compound & symmetry & functional & atomic volume [Å^3/atom] & experiment \\
\hline
hexagonal InGaO$_{3}$ & P6$_{3}$/mmc & DFT-r2SCAN & 11.5 & volume = 11.42 Å³/atom (diffraction) \\